formula & space group & method & result & experiment \\
\hline
K$_{3}$AuSn$_{4}$ intermetallic & Pmmn & HSE06 & calculated direct band gap 0.89 eV & - \\
CuBS$_{2}$ & P2$_{1}$/c & HSE06 & calculated direct band gap 2.97 eV & CuBS2 (I-42d): band gap = 3.61 eV (powder, UV-Vis diffuse reflectance) \\
potassium thallium chloride (KTlCl$_{2}$) & R-3m & HSE06 & calculated direct band gap 4.67 eV & - \\
Li$_{2}$Al$_{2}$SiS$_{6}$ & C2 & r²SCANh & calculated direct band gap 4.66 eV; D$_{calc}$ 2.14 g/cm^3 & - \\
HfTa2O6F2 & Cm & HSE06 & calculated direct band gap 5.38 eV & - \\
K$_{3}$SbSeS$_{3}$ & R3c & HSE06 & calculated direct band gap 3.12 eV & - \\
Na2H(BH4) & Pmc21 & HSE06 & calculated direct band gap 5.40 eV & - \\
AgRh(CO$_{3}$)$_{2}$ & P6$_{3}$/m & HSE06 & calculated direct band gap 3.56 eV & - \\
barium titanium sulfide (Ba$_{3}$TiS$_{5}$) & I4/mcm & HSE06 & calculated direct band gap 2.21 eV & - \\
zirconium sulfide (ZrS$_{3}$) & P2$_{1}$/m & HSE06 & calculated direct band gap 2.04 eV & smallest direct gap = 2.57 eV (ZrSe3 type, single crystal, E perpendicular to b, optical absorption) \\
lanthanum cobalt oxide (LaCoO$_{3}$) & P-1 & r²SCANh & calculated direct band gap 1.94 eV; D$_{calc}$ 7.19 g/cm^3 & LaCoO3 (R-3c): band gap = 0.3 eV, density = 7.28 g/cm³ (298 K, theoretical density from lattice constants) \\
iron zirconium sulfide (FeZrS) & F-43m & r²SCAN & calculated direct band gap 1.68 eV & - \\
Na$_{3}$VO$_{3}$S & R3c & HSE06 & calculated direct band gap 4.36 eV & - \\
Ruddlesden-Popper Sr2TiO4 & I4/mmm & HSE06 & calculated direct band gap 3.71 eV & - \\
Na2TaNbO6 & R3 & HSE06 & calculated direct band gap 4.27 eV & - \\
MgAsN & Pnma & HSE06 & calculated direct band gap 1.68 eV & - \\